DFT results

Calculations on cubic scandium mononitride (under biaxial strain of +2.25% in the (001) plane, other dimensions fixed) with r2SCAN meta-GGA yield a lowest zone-center optical phonon frequency (negative if imaginary) of 231.1 cm^-1.
With r2SCAN+D4, we obtain for ordered Hg0.4Zn0.6Se0.2Te0.8 [Imm2, no. 44] ((001) biaxial strain, ε = +3%) a calculated direct gap Eg,dir of 0.677 eV.
Calculations on α-PbO2-type SnO2 [Pbcn] with r2SCAN+rVV10 yield a ρ_calc of 7.08 g cm⁻³, a decomposition energy (negative if stable) of 14 meV per atom and a cohesive energy of 4.99 eV/atom. Experiment gives SnO2 (P42/mnm) a cohesive energy of 1381.1 kJ/mol (standard enthalpy of atomisation at 298 K). Experiment gives SnO2 (tetragonal, P42/mnm) a density of 7 g/cm³.
With DFT (PBE), we obtain for La2DyCuS5 [Cmc21, no. 36] (remark: 4f moments left out) a magnetic moment per atom of 0.00 μ_B/atom.
Calculations on Zr3Fe [C2/m, no. 12] with r2SCAN meta-GGA yield a Fermi velocity (RMS average) of 2.16 10⁵ m/s.
With HSE06 hybrid DFT, we obtain for alpha-germanium monotelluride ((0001) biaxial strain, ε = -2%) (remark: doubtful: the step to a band edge, which was taken from another method's bands, may not hold here) a calculated band gap of 0.35 eV. Measurements on unstrained GeTe (distorted rock salt, R3m) find a band gap of 0.6 eV.
Calculations on CoVO(AsO4) [C2/c, no. 15] with HSE06 hybrid DFT yield a magnetic moment per atom of 0.62 μ_B/atom.
Calculations on MnO [P42/mnm] with r2SCAN+U yield a calculated band gap of 1.04 eV. Measurements on MnO (Fm-3m) find a band gap of 3.6 eV.